First-principles data

When Y4Te3S4 (C2/m) is calculated with DFT (LDA), the volume is 25.8 Å3/atom.

We ran DFT-PBEsol on NiZr2 (I4/mcm) and found that its volume is 17.7 Å3/atom. In the lab, NiZr2 (I4/mcm) shows a volume of 18.47 Å³/atom (diffraction).

We ran DFT-PBEsol on Cu3InY2O6 (C2/m) and found that its volume is 14.6 Å3/atom.

We ran DFT (r2SCAN) on ZnMg2O3 (Cmc2_1) and found that its volume is 11.8 Å3/atom.